Simulation summary

Formula; Symmetry; Case; Functional; Remark; Result; experimental value
ordered Mg0.75Zn0.25Se; I-42m; -; SevenNet-0 (machine-learned potential); -; ΔHf -1.11 eV/atom; -
BaLaMg2; P4/mmm; -; r²SCAN; -; "optical absorption per unit volume of a small spherical particle in water between 400 and 700 nm 26 μm²/μm³; optical absorption per unit volume of a small spherical particle in water between 700 and 1350 nm 7.4 μm²/μm³"; -
In2TaAsO8; Cmmm; with the lattice vectors of Ga2TaAsO8; PBEsol; -; "lowest ω_opt(Γ) (< 0 if imaginary) -158.4 cm⁻¹; average high-frequency dielectric constant 4.783; directionally averaged long-wavelength refractive index 2.187"; -
CsRuSe2; C2/c; -; r2SCAN+rVV10; -; ΔHf -0.71 eV/atom; -
LaYGe2; Amm2; -; r²SCAN; -; "log-log slope of magnetic moment versus volume -0.55; bulk modulus of elasticity 74.3 GPa"; -
(111)-oriented Fe2NiB surface; Pnma; -; r²SCAN; -; vacuum work function 4.15 eV; -
Ba7In3O2; Cmmm; -; PBEsol; -; "electronic density of states near the Fermi level (within about 0.4 eV) 0.619 states/eV per atom; arithmetic mean of the Voigt and Reuss shear moduli 19.26 GPa; VRH Young's modulus 48.62 GPa; ν_VRH 0.262; longitudinal sound velocity vl (polycrystalline) 3.208 km/s; S-wave velocity of the polycrystalline material 1.821 km/s"; -
WC-type RuB; -; at a temperature of 300 K; r²SCAN; -; "phonon frequency at which cumulative κ_lat reaches 50% of the total 173 cm⁻¹; phonon frequency at which cumulative κ_lat reaches 90% of the total 240 cm⁻¹"; -
NaNpTaO6; P-31c; recoil-free γ-ray resonance absorption by neptunium-237; r²SCAN; -; δ(Np) relative to NpAl2 -58 mm/s; -
Ba3In2(PO4)4; P2_1/c; -; r²SCAN; without LO-TO splitting; maximum zone-center phonon frequency (no LO-TO splitting) 1117 cm⁻¹; -
SrCuTaS4; P2_1/m; -; r2SCAN+rVV10; "has imaginary modes; without LO-TO splitting"; maximum zone-center phonon frequency (no LO-TO splitting) 451 cm⁻¹; -
Ca3AgIn2; Cmmm; -; r²SCAN; -; "ε″ (interband, 0.5 eV) 36; ε″ (interband, 0.75 eV) 24; ε″ (interband, 1 eV) 24; ε″ (interband, 1.25 eV) 13; ε″ (interband, 1.5 eV) 11; ε″ (interband, 2 eV) 8.4"; -
cubic perovskite SrHfO3; -; -; r²SCAN; -; "E_hull 39 meV/atom; E_coh 6.95 eV/atom; mass per unit volume 7.47 g/cc; ΔEf with SOC -3.612 eV/atom"; "SrHfO3 (Pnma): formation enthalpy -1784 kJ/mol, or -3.697 eV/atom (298 K, Kubaschewski's thermochemical tables); SrHfO3 (orthorhombic perovskite, Pnma): density 7.6 g/cm³"
Pd2Pt9Au; P4/mmm; -; r²SCAN; -; "resistivity–mean free path product along the worst axis 6.47 ×10⁻¹⁶ Ω m²; spin polarization P of the electric current 6 %"; -
F-43m ScPdSb(110) grown on P2_12_12_1 Ag2SiO3(011); -; -; r2SCAN+rVV10 with HSE06 band edges; -; "valence-band offset (ScPdSb minus Ag2SiO3) 1.98 eV; conduction-band offset (ScPdSb minus Ag2SiO3) 0.36 eV"; -
Sr2YPdO6; Fm-3m; -; r²SCAN; -; "R(450 nm) 20 %; R(550 nm) 15 %; R(633 nm) 12 %; R(650 nm) 12 %"; -
Cs2CuVO4; C2/m; -; r2SCAN+U; -; ΔHf -2.03 eV/atom; -
SrCa3Pt2Pd; R-3m; ordered R-3m structure with 50% unlike-atom pairs; HSE06; doubtful: it includes the strain energy of another functional's geometry; relative energy vs. the R3m ordering with 50% heteroatomic pairs 0.262 meV/atom; -
CuMo2SbO8; C2/c; -; r²SCAN; -; "second-order elastic constant C44 32.7 GPa; second-order elastic constant C55 35.9 GPa; second-order elastic constant C66 41.9 GPa; second-order elastic constant C15 -0.4 GPa; second-order elastic constant C25 -23.3 GPa; second-order elastic constant C35 -10.8 GPa"; -
(111)-oriented BeAlB surface; F-43m; -; r²SCAN; -; E_surf 1.62 J/m²; -
BaCaTaNbO6; F-43m; +3% uniaxial strain along [001]; r²SCAN; -; "electronic density of states near the Fermi level (within about 0.2 eV) 0.269 states/eV per atom; strain energy Es 10.70 meV/atom; axial stress under uniaxial loading (tensile positive) 8.294 GPa"; -
RbMg4Tl5; P4/mmm; -; r²SCAN; -; "unscreened Drude plasma frequency ħω_p 6.12 eV; minimum unscreened ħω_p over polarizations 2.33 eV; lowest plasmon frequency 9.69 eV; −ε1/ε2 at 633 nm 2.3; αs (opaque sample) 19 %; visible light transmittance of a 10 nm film 35 %"; -
Rb2AgAsS4; P-1; -; r2SCAN+rVV10; -; "max. phonon frequency 434 cm⁻¹; maximum ωLO(Γ) 434 cm⁻¹; average phonon frequency 163 cm⁻¹; Debye temperature from the mean phonon frequency 313 K; width of the widest forbidden frequency range between phonon bands 97 cm⁻¹; phonon zero-point energy EZP 30.4 meV/atom"; -
B2 YMg; Pm-3m; -; r²SCAN; -; "ε″ (interband, 0.5 eV) 21; ε″ (interband, 0.75 eV) 17; ε″ (interband, 1 eV) 14; ε″ (interband, 1.25 eV) 17; ε″ (interband, 1.5 eV) 24; ε″ (interband, 2 eV) 17"; -
CaCdMo2O8; I-4; -; HSE06+BSE; -; "Eb^exc of the direct-exciton ground state 0.770 eV; reflectance (589 nm) 14.19 %; refractive index n (λ = 589 nm) 2.209"; -
(0001)-oriented InP3 surface; R-3m; outermost layer In, subsurface 3 P; r²SCAN; -; outward displacement of the outermost In atoms relative to the slab centre -0.79 Å; -
ZrNbMoIr; F-43m; -; r²SCAN; -; bulk modulus B0 220 GPa; -
Sb2Te3; Pnma; -; r2SCAN+rVV10; -; computed energy band gap 0.58 eV; Sb2Te3 (R-3m): band gap 0.28 eV
(100)-oriented BeCdGe2P4 surface; I-4; outermost layer half a plane of P, subsurface P, from the bulk band edges; HSE06; -; surface ionization potential (IP) 5.53 eV; -
Lu3Zr4N8; C2/m; -; r²SCAN; -; "mass per unit volume 8.41 g/cc; decomposition energy ΔEd (compound minus competing phases) 87 meV/atom; E_coh 6.80 eV/atom; Fermi-level density of states 0.11 per eV per atom"; -
CaSiO3-walstromite; -; P_Si center, 2i site at (0.27, 0.77, 0.98); DD-RSH-CAM; -; "E(−/+) - E_VBM 6.91 eV; E_CBM - E(−/+) 1.96 eV"; -
V4OF11; P1; -; r2SCAN+U; -; "E_hull 1 meV/atom; mass per unit volume 3.56 g/cc"; -